Calculated properties

| crystal | symmetry | system | functional | remark | result | observed |
|---|---|---|---|---|---|---|
| lutetium vanadate | No. 15 | Sc-for-Lu substitution, sublattice concentration 1/4 | DFT-PBEsol | doubtful: it relaxed to a cell whose proportions differ from the given one's by over 8% | calculated widest gap near the Fermi level 2.452 eV; calculated gap between filled and empty levels 2.452 eV | LuVO4 (I41/amd): optical gap = 3.76 eV (at an unstated temperature, by optical absorption, on a single crystal) |
| Cr2F12Mg | No. 2 | - | r²SCAN+U+rVV10 | - | elastic constant (C24) -1.4 GPa; elastic constant (C25) 0.6 GPa; elastic constant (C26) 3.8 GPa; elastic constant (C34) -0.6 GPa; elastic constant (C35) -3.4 GPa; elastic constant (C36) 2.7 GPa | - |
| Sc3MoN4 | P2/c | - | DFT (r2SCAN) | - | largest atomic moment 0.93 μB; magnetisation 0.00 T | - |
| AuCuGe2Sr | No. 119 | (100) surface plane, 10.9 Å slab | DFT (LDA) | doubtful | density of states within about 0.2 eV of the Fermi level 0.497 states/eV per atom | - |
| CdO6Pb2Te | No. 15 | - | hybrid DFT (HSE06) | - | calculated least direct gap 3.75 eV; calculated band gap with spin-orbit coupling 3.18 eV; calculated least direct gap with spin-orbit coupling 3.73 eV | - |
| AlCuSeTe | No. 9 | absolute temperature 300 K | DFT (r2SCAN) | - | frequency below which heat is carried (50%) 32 cm-1; frequency below which heat is carried (90%) 72 cm-1 | - |
| Br2ClK3 | No. 164 | - | hybrid DFT (HSE06) | - | volume 35.3 Å³/atom | - |
| BaBi2O6 | No. 70 | - | DFT (r2SCAN) | - | strongest infrared line 426 cm-1; strongest infrared line's intensity 1089 km/mol; total infrared intensity 5470 km/mol; highest polar longitudinal frequency 578 cm-1 | - |
| K2P3 | No. 69 | - | r²SCAN+rVV10 | without LO-TO splitting | highest zone-center phonon frequency 519 cm-1 | - |
| AlAuCaLi | No. 36 | same cell size and shape as CaMgAuAl | HSEsol | - | calculated band gap 0.00 eV | - |
| ClCuF10 | No. 14 | - | r²SCAN+rVV10 shifted to the HSE06 gap | - | refractive index at 589 nm (at 39° from c) 2.65; refractive index at 589 nm (at 31° from a) 2.39; refractive index at 589 nm (along b) 2.64 | - |
| Y3Cu2Ag3 | P-62m | - | DFT (r2SCAN) | - | reflectance (450 nm) 48 %; reflectance (550 nm) 48 %; reflectance (633 nm) 54 %; reflectance (650 nm) 54 % | - |
| Bi4Ge3O12(110)/MgTiO3(10-14) interface | - | - | r²SCAN+rVV10 with HSE06 band edges | - | valence offset (film less substrate) 1.34 eV; conduction offset (film less substrate) 0.654 eV | - |
| BaCu2Se2 | Pnma | - | DFT (r2SCAN) | - | rms displacement at 298 K (Ba, a) 0.111 Å; rms displacement at 298 K (Ba, b) 0.093 Å; rms displacement at 298 K (Ba, c) 0.094 Å; rms displacement at 298 K (Cu, a) 0.135 Å; rms displacement at 298 K (Cu, b) 0.135 Å; rms displacement at 298 K (Cu, c) 0.129 Å | - |
| LiBeP | P4/nmm | interstitial Be | r²SCAN with HSE06 band edges | further charges may be stable | zero phonon line (hole capture at charge -1) 1.17 eV; relaxation energy (hole capture at charge -1) 0.89 eV | - |
| Ca2OTe | No. 129 | - | DFT (r2SCAN) | - | elastic constant (C11) 86.6 GPa; elastic constant (C12) 82.2 GPa; elastic constant (C13) 19.4 GPa; elastic constant (C33) 102 GPa; elastic constant (C44) 21.4 GPa; elastic constant (C66) 63.9 GPa | - |